{"formula": "amorphous Si52La25Zr23 oxynitride with 12% N", "xc": "r²SCAN+rVV10", "remark": "a learned potential made the glass", "high-frequency dielectric constant ε_∞": 3.55, "static dielectric constant": 13.7}
{"formula": "Ta3Sb", "sg": "Pm-3n", "case": "(111) surface", "xc": "DFT (PBEsol)", "γ_surf [J/m^2]": 2.30}
{"formula": "Pb3Ga3Ge2SbO14", "sg": "P321, No. 150", "xc": "r2SCAN meta-GGA", "remark": "signs depend on the cell's orientation", "d11 (SHG) [pm/V]": -4.19}
{"formula": "cubic BAs", "sg": "F-43m", "case": "temperature: 300", "xc": "Boltzmann equation in r²SCAN+rVV10", "r²SCAN+rVV10 κ_l,avg at T = 300 K [W/m-K]": 1427.70, "r2SCAN BTE phonon thermal conductivity κ_ph in the direction of poorest heat conduction at 300 K [W/m-K]": 1427.65, "lattice thermal conductivity anisotropy ratio κ_max/κ_min at 300 K (BTE, r2SCAN)": 1.00, "mean phonon Γ/ω at 300 K (r2SCAN BTE) [%]": 0.03, "coherence fraction κ_C/(κ_P + κ_C) at 300 K from r2SCAN BTE calculations [%]": 0.04, "expt.": "thermal conductivity 1300 W/(m K) (cubic)"}
{"formula": "Sc3WN5", "sg": "R-3, No. 148", "xc": "r2SCAN meta-GGA", "modulus of rigidity [GPa]": 50, "elastic modulus [GPa]": 131}
{"formula": "tetragonal bismuth oxychloride", "xc": "PBE+D3", "remark": "without LO-TO splitting", "ω_max(Γ) [cm^-1]": 465}
{"formula": "C5H13Cl3N2Mg", "sg": "P21, No. 4", "xc": "HLE17", "effective mass of electrons [mₑ]": 1.19}
{"formula": "Sc0.9Sr0.1O1.45/Si", "xc": "dielectric-dependent PBE0", "remark": "a learned potential made the glass; this method failed its lab check", "theoretical insulator band gap [eV]": 5.912}
{"formula": "BaAl4O7", "sg": "Pnma, No. 62", "case": "point defect O_i", "xc": "DD-RSH-CAM", "(+/0) level relative to the valence band maximum [eV]": 2.65, "(+/0) level's depth below the conduction band minimum [eV]": 5.70, "(0/2−) level relative to the valence band maximum [eV]": 4.41, "(0/2−) level's depth below the conduction band minimum [eV]": 3.94}
{"formula": "B3NP2", "sg": "Imm2, No. 44", "case": "+1.2% uniaxial deformation along [001]", "xc": "evGW@r²SCAN", "theoretical electronic band gap [eV]": 1.78}
{"formula": "WC-type vanadium nitride", "xc": "DFT-LDA", "cell volume per atom [Å³/atom]": 8.2, "expt.": "VN (Fm-3m): volume 8.82 Å³/atom (293 K, diffraction)"}
{"formula": "VCo2Pt2", "sg": "Cmcm, No. 63", "xc": "r2SCAN meta-GGA", "shortest Co–Co bond length [Å]": 2.55, "closest Co–Pt contact distance [Å]": 2.56, "closest V–Pt contact distance [Å]": 2.57, "shortest Pt–Pt bond length [Å]": 2.67}